Calculated properties

Zr3TiSi4 (Pm) | r2SCAN (remark: metallic, and in good metals electrons carry most of the heat) | κe (Wiedemann–Franz, 300 K): 34 W/(m K) | ratio of bulk modulus to shear modulus: 1.51 | longitudinal speed of sound: 7.27 km/s | transverse wave speed cT: 4.31 km/s | Debye sound velocity vD: 4.77 km/s | T_Debye: 553 K | minimum phonon thermal conductivity: 1.3 W/(m K)
Heusler Rh2CuSn (Fm-3m) | r2SCAN (remark: metallic, and in good metals electrons carry most of the heat) | κe (Wiedemann–Franz, 300 K): 150 W/(m K) | ratio of bulk modulus to shear modulus: 2.77 | longitudinal speed of sound: 5.18 km/s | transverse wave speed cT: 2.56 km/s | Debye sound velocity vD: 2.87 km/s | T_Debye: 350 K | minimum phonon thermal conductivity: 0.96 W/(m K)
V6ZnAl (Amm2) | r2SCAN (remark: metallic, and in good metals electrons carry most of the heat) | κe (Wiedemann–Franz, 300 K): 7.2 W/(m K) | ratio of bulk modulus to shear modulus: 2.11 | longitudinal speed of sound: 6.14 km/s | transverse wave speed cT: 3.31 km/s | Debye sound velocity vD: 3.69 km/s | T_Debye: 456 K | minimum phonon thermal conductivity: 1.2 W/(m K)
L12 MnZn3 (Pm-3m) | r2SCAN (remark: metallic, and in good metals electrons carry most of the heat) | electronic thermal conductivity at 300 K from the Wiedemann–Franz law (PBEsol): 46 W/(m K) | ratio of bulk modulus to shear modulus: 1.60 | longitudinal speed of sound: 4.82 km/s | transverse wave speed cT: 2.82 km/s | Debye sound velocity vD: 3.12 km/s | T_Debye: 387 K | minimum phonon thermal conductivity: 1.0 W/(m K)
YAg2 (I4/mmm) | r2SCAN (remark: metallic, and in good metals electrons carry most of the heat) | κe (Wiedemann–Franz, 300 K): 66 W/(m K) | ratio of bulk modulus to shear modulus: 2.58 | longitudinal speed of sound: 3.97 km/s | transverse wave speed cT: 2.01 km/s | Debye sound velocity vD: 2.25 km/s | T_Debye: 242 K | minimum phonon thermal conductivity: 0.58 W/(m K)
fcc Ca (Fm-3m) | r2SCAN (remark: metallic, and in good metals electrons carry most of the heat) | κe (Wiedemann–Franz, 300 K): 120 W/(m K) | ratio of bulk modulus to shear modulus: 1.97 | longitudinal speed of sound: 4.39 km/s | transverse wave speed cT: 2.41 km/s | Debye sound velocity vD: 2.69 km/s | T_Debye: 228 K | minimum phonon thermal conductivity: 0.42 W/(m K) [lab value: longitudinal speed of sound = 4180 m/s, or 4.18 km/s (α (Cu type, fcc)), transverse speed of sound = 2210 m/s (α (Cu type, fcc)), Debye temperature = 234 K (calorimetric, low-temperature specific heat)]
B2 RhAl (Pm-3m), at 300 K | r2SCAN (remark: metallic, and in good metals electrons carry most of the heat; the lattice part leaves out scattering by electrons, so may be too high) | κe (Wiedemann–Franz, 300 K): 170 W/(m K) | phonon thermal conductivity: 23 W/(m K) | lattice thermal conductivity without isotope scattering: 23 W/(m K) | lattice thermal conductivity at a crystallite size of 100 nm: 15 W/(m K) | lattice thermal diffusivity: 8.3 mm²/s | isochoric heat capacity Cv: 2.79 MJ/(m³ K) | anharmonic phonon linewidth as a percentage of phonon frequency (weighted by heat capacity): 0.73
SrNiSi3 (I4mm) | r2SCAN (remark: metallic, and in good metals electrons carry most of the heat) | κe (Wiedemann–Franz, 300 K): 37 W/(m K) | ratio of bulk modulus to shear modulus: 1.55 | longitudinal speed of sound: 6.34 km/s | transverse wave speed cT: 3.74 km/s | Debye sound velocity vD: 4.14 km/s | T_Debye: 479 K | minimum phonon thermal conductivity: 1.2 W/(m K) [lab value: Debye temperature = 458 K (polycrystal, calorimetric, low-temperature heat capacity)]
Nb4SiC2P (P-6m2) | r2SCAN (remark: metallic, and in good metals electrons carry most of the heat) | κe (Wiedemann–Franz, 300 K): 30 W/(m K) | ratio of bulk modulus to shear modulus: 1.71 | longitudinal speed of sound: 7.66 km/s | transverse wave speed cT: 4.39 km/s | Debye sound velocity vD: 4.88 km/s | T_Debye: 606 K | minimum phonon thermal conductivity: 1.6 W/(m K)